Computed values

## Fr₅ReO₆ in C2/m, No. 12
HSE06 results
theoretical band-gap energy: 3.10 eV

## rocksalt zinc oxide
sX-LDA results
theoretical band-gap energy: 3.12 eV
experiment: ZnO (phase not stated): band gap = 3.37 eV (bulk literature value)

## NbSbO₄ in Pna2₁, No. 33
HSE06 results
theoretical band-gap energy: 3.70 eV
experiment: band gap = 3.1 eV (powder, diffuse reflectance)

## aluminum telluride in I4₁md, No. 109
r2SCANh results
theoretical band-gap energy: 2.46 eV
experiment: Al2Te3 (phase not stated): band gap = 2.5 eV

## SrIn2O4 in Ama2, +1.5% biaxial strain in the (001) plane
HSEsol results
theoretical band-gap energy: 2.73 eV
experiment: unstrained SrIn2O4 (tunnel structure, Pnma): band gap = 3.6 eV

## SnReSe₄ in C2/m, No. 12
r2SCAN results
theoretical band-gap energy: 0.00 eV

## Rb₂PdI₂Cl₄ in I4/mmm, No. 139
HSE06 results
theoretical band-gap energy: 1.34 eV

## chalcopyrite ZnSiP2 in I-42d, -2.4% biaxial strain in the (110) plane
HSE06 results
theoretical band-gap energy: 1.67 eV
experiment: unstrained ZnSiP2 (chalcopyrite, I-42d): band gap = 2.05 eV (single crystal, 298 K, approximate value)

## SrCrTeO6 in P312
HSE06 results
theoretical band-gap energy: 2.92 eV

## BaCdB₂O₅ in C2, No. 5
HSE06 results
theoretical band-gap energy: 4.54 eV

## ordered TiGe₀.₂₅Si₁.₇₅ in P-1, No. 2
r2SCAN results
theoretical band-gap energy: 0.00 eV

## K₂TlP₇ in Cc, No. 9
DD-r2SCANH with spin-orbit coupling results
theoretical band-gap energy: 2.47 eV

## calcium tungstate in P2/c, No. 13
r2SCAN results
theoretical band-gap energy: 3.86 eV

## Tm₂CdS₄ thiospinel, at the r²SCAN equilibrium geometry
B3LYP results
remark: 4f levels left out
theoretical band-gap energy: 2.50 eV
experiment: optical gap = 2.4 eV (spinel, approximate, optical absorption)

## In₂CaGe in Fm-3m, No. 225, using the Li₂CaGe cell parameters
LDA results
theoretical band-gap energy: 0.00 eV

## CsZnI₃ in Cmc2₁, No. 36
HSE06 results
theoretical band-gap energy: 4.08 eV

## Tl2HfSb2O6 in C2/m
HSE06 results
theoretical band-gap energy: 1.34 eV

## In1.792La0.208O3 in Ia-3, random alloy
HSE06 results
theoretical band-gap energy: 2.85 eV

## TiFeRuSi in F-43m, No. 216
HSE06 results
theoretical band-gap energy: 1.37 eV

## ordered Fr₂Se₀.₅S₂.₅ in Cm, No. 8
DD-RSH-CAM results
theoretical band-gap energy: 3.33 eV

## zirconia in P4₂/nmc, No. 137, +4.5% shear deformation between [100] and [001]
r2SCAN results
theoretical band-gap energy: 4.61 eV
experiment: unstrained ZrO2 (tetragonal, P42/nmc): band gap = 5.8 eV

## ZnCd₃Te₃Se in R3m, No. 160
AM05 results
theoretical band-gap energy: 0.58 eV

## Ag₇VF₁₂ in R-3, No. 148
HSE06 results
theoretical band-gap energy: 0.92 eV

## C8H10N4O4 in P-1
HSE06 results
theoretical band-gap energy: 3.74 eV

## Ag₂TaAsO₆ in P-1, No. 2
PBEsol results
theoretical band-gap energy: 1.52 eV

## Hf₂CrMn in Fm-3m, No. 225, -3% strain applied along the [111] axis
PBEsol results
theoretical band-gap energy: 0.00 eV

## OsAlO₄ in P2₁/c, No. 14
HSE06 results
remark: doubtful
theoretical band-gap energy: 0.78 eV

## Sc₂Se in Cmcm, No. 63
HSE06 results
theoretical band-gap energy: 0.00 eV

## AlN in F-43m
EV93 results
theoretical band-gap energy: 3.60 eV
experiment: band gap = 5.34 eV (zinc blende, indirect)

## β-zinc pyrophosphate in C2/m, No. 12
GAM results
theoretical band-gap energy: 3.87 eV

## BaRu(SO₄)₂ in C2/m, No. 12
HSE06 results
theoretical band-gap energy: 3.55 eV

## C₁₂H₁₀N₂S₆ in P-1, No. 2
HSE06 results
theoretical band-gap energy: 1.32 eV